Simulation summary

1. crystalline MoN on amorphous HfSiO4: r2SCAN with HSE06 band edges (remark: a learned potential made the glass; doubtful) hole injection barrier 4.696 eV
2. Al$_3$O$_3$(PO$_4$) [R3m, No. 160], at 300 K: r2SCAN meta-GGA upper cut-off frequency enclosing 50% of the integrated spectral thermal conductivity κ(ω) for 100 nm grains 133 cm⁻¹, upper cut-off frequency enclosing 90% of the integrated spectral thermal conductivity κ(ω) for 100 nm grains 375 cm⁻¹
3. Sr$_2$ZnN$_2$ [I4/mmm, No. 139], Zn$_{N}$ defect: r2SCAN with HSE06 band edges FWHM at 300 K of the luminescence from hole capture by a centre of charge 0 0.36 eV
4. SbAsTe$_3$ [P2$_1$/m, No. 11], on the lattice of BiAsTe3: HSE12 calculated bandgap 0.60 eV
5. CaPd2As2 [I4/mmm]: r2SCAN meta-GGA resistivity ρ at 300 K 27.0 μΩ-cm
6. amorphous HfAlZrO$_x$ (Hf:Al:Zr = 51:29:20): r2SCAN+rVV10 (remark: a learned potential made the glass) density 7.244 g cm⁻³, Young's modulus 147 GPa, mean coordination of the cations 5.92, mean nearest-neighbour bond distance 2.046 Å, per-atom formation energy -3.58 eV/atom
7. MgP$_2$ [Pna2$_1$, No. 33]: r2SCAN meta-GGA elastic stiffness C44 37.2 GPa, elastic stiffness C55 25.9 GPa, elastic stiffness C66 23.3 GPa
8. eulytite (bismuth orthosilicate): r2SCAN+rVV10 mean atomic volume 14.1 A^3/atom [measured: volume = 14.32 Å³/atom (diffraction)]